DFT results

MACE-MPA-0 (machine-learned potential) run on spinel CdAl2O4 finished: enthalpy of formation = -2.6 eV per atom [observed: formation enthalpy -1917 kJ/mol (298 K, Kubaschewski's thermochemical tables)]
r2SCAN+rVV10 run on orthorhombic Sr2USe4 [Pbam, #55] finished: U 6d orbital occupancy per atom = 2.3, U 5f orbital occupancy per atom = 2.9, VBM-referenced center of mass of the occupied U 5f partial DOS = -0.83 eV, Se 4p orbital occupancy per atom = 4.9, VBM-referenced center of mass of the occupied Se 4p partial DOS = -2.53 eV
r²SCAN run on Nb2Ir2Au [P4/mbm] finished: mean Bader effective charge Q_B of Nb = 1.46 e, mean Bader effective charge Q_B of Ir = -1.21 e, mean Bader effective charge Q_B of Au = -0.50 e
rev-vdW-DF2 run on hexagonal WC, uniaxial [0001] strain of +1.6% finished: lowest zone-center optical phonon frequency (negative if imaginary) = 553.3 1/cm
r2SCAN+rVV10 run on triclinic C18H26CuN4O4 [P-1, #2] finished: effective mass of electrons = 47.00 m₀
r²SCAN run on rhombohedral K4Mo14N21 [R3, #146] finished: mean atomic volume = 13 A^3/atom
HSE run on orthorhombic TaVGa2 [Amm2, #38], +1.6% equibiaxial strain in (001) finished: lowest zone-center optical phonon frequency (negative if imaginary) = 50.51 1/cm
r²SCAN run on monoclinic Ti3SnO8 [P2, #3], (1 1 -1) facet finished: γ_surf = 1.2 J/m²
HSE run on cubic ordered Cd0.75Zn0.25Te [P-43m, #215], H_i defect finished: (+/-) defect level above the top of the valence band = 1.20 eV, (+/-) defect level below the bottom of the conduction band = 0.51 eV
r²SCAN run on orthorhombic Na2ScSbS4 [Imma, #74] finished: mean Bader basin volume V_Bader of Na = 9.1 Å^3, mean Bader basin volume V_Bader of Sc = 10.5 Å^3, mean Bader basin volume V_Bader of Sb = 19.6 Å^3, mean Bader basin volume V_Bader of S = 30.5 Å^3
r²SCAN run on Zr3Ni4Bi2Sb2 [I-42m] finished: effective mass of electrons = 0.85 m₀
r²SCAN run on rhombohedral Sc4Ni2IrCu [R-3m, #166] finished: unscreened Drude plasma energy = 4.78 eV, energy of the lowest plasmon mode = 13.29 eV, quasi-static Q_LSPR (−ε_1/ε_2) at 633 nm = 0.30, solar absorptivity of the opaque material = 42 %, luminous transmittance of a 10 nm thick film = 45 %, width of the hyperbolic frequency range = 0.00 eV
strained cells' stresses (r2SCAN+U) run on triclinic Cu2Zn3(AsO4)4 [P1, #1] finished: input longitudinal modulus for the AMSET calculation = 87 GPa
PET-MAD-S 1.6+D3(BJ) (machine-learned potential) run on beta-PbO2 [P42/mnm, #136], +1.5% equibiaxial strain in (110) finished: lowest zone-center optical phonon frequency (negative if imaginary) = 74.55 1/cm
r²SCAN run on Rb3KMg2Sn2 [Pm] finished: Sn 5p orbital occupancy per atom = 4.1, VBM-referenced center of mass of the occupied Sn 5p partial DOS = -0.82 eV
HSE run on AgInS2 [P-4m2] finished: calculated band gap E_g = 1.4 eV [observed: AgInS2 (phase not stated): band gap 1.87 eV (approximate)]
r2SCAN+rVV10 run on Y3Se2S2 [C2/m] finished: Re ε_r at 633 nm wavelength = 3.0, imaginary permittivity ε″ at 633 nm = 0.80
HSE06+D3 run on orthorhombic CsNbB2O6 [Pmn21, #31] finished: enthalpy of formation = -2.6 eV per atom
r²SCAN run on Sc3InB4 [Pmmm] finished: mean Bader basin volume V_Bader of Sc = 10.3 Å^3, mean Bader basin volume V_Bader of In = 26.0 Å^3, mean Bader basin volume V_Bader of B = 11.6 Å^3
r²SCAN run on monoclinic La2ScAlO6 [P21/c, #14] finished: mean Bader effective charge Q_B of La = 2.13 e, mean Bader effective charge Q_B of Sc = 2.05 e, mean Bader effective charge Q_B of Al = 2.59 e, mean Bader effective charge Q_B of O = -1.48 e
r2SCAN with HSE06 band edges run on beta-Ga2Se3 [Cc], F on Se's site, site 4a at 0.13 0.41 0.36 finished: unpaired-electron count n_unp at a net charge of +1 = 0.00, unpaired-electron count n_unp at a net charge of 0 = 1, unpaired-electron count n_unp at a net charge of -1 = 0.00
GFN1-xTB (tight binding) run on monoclinic ordered Ga0.5Al0.5P0.75Sb0.25 [C2, #5] finished: lowest zone-center optical phonon frequency (negative if imaginary) = 71.55 1/cm
r²SCAN run on SrCaSn2 [P4/mmm] finished: Fermi-level DOS projected onto Sr 4d orbitals (per eV per Sr atom) = 0.16, Fermi-level DOS projected onto Ca 3d orbitals (per eV per Ca atom) = 0.16, Fermi-level DOS projected onto Sn 5s orbitals (per eV per Sn atom) = 0.035, Fermi-level DOS projected onto Sn 5p orbitals (per eV per Sn atom) = 0.34
PBE0 run on tetragonal BiOCl (remark: without LO-TO splitting) finished: maximum zone-center phonon frequency (no LO-TO splitting) = 508 1/cm
r2SCAN+rVV10 run on orthorhombic TlCuPaTe3 [Cmcm, #63] finished: calculated band gap E_g = 0.7 eV
r2SCAN+rVV10 run on Ag2ZnSnTe4 [I-42m] finished: Fermi-level density of states = 0.011 per eV per atom
DD-RSH-CAM run on triclinic C16H12N2O8 [P-1, #2], S_O defect, Wyckoff 2i, at 0.25 0.5 0.7 in direct coordinates finished: (+/0) defect level above the top of the valence band = 0.82 eV, (+/0) defect level below the bottom of the conduction band = 3.92 eV, (0/-) defect level above the top of the valence band = 4.26 eV, (0/-) defect level below the bottom of the conduction band = 0.48 eV
PET-OMat-S (machine-learned potential) run on Zr8Cu2AsP [P422], 1 + 1 superlattice finished: elastic Debye temperature θ_D = 302.2 K
r²SCAN run on DyTaN2 [Pnma], (110) surface finished: work function φ = 3.2 eV
HSE run on tetragonal ordered TiSi0.5Sn0.5 [I-4m2, #119] finished: mean atomic volume = 17 A^3/atom
r²SCAN run on trigonal Fe2Co3Ge [P-3m1, #164] (remark: without LO-TO splitting) finished: maximum zone-center phonon frequency (no LO-TO splitting) = 269 1/cm
PET-OMat-S (machine-learned potential) run on tetragonal ordered MgMnSn0.75Ge0.25 [I4mm, #107] finished: K_0 = 46 GPa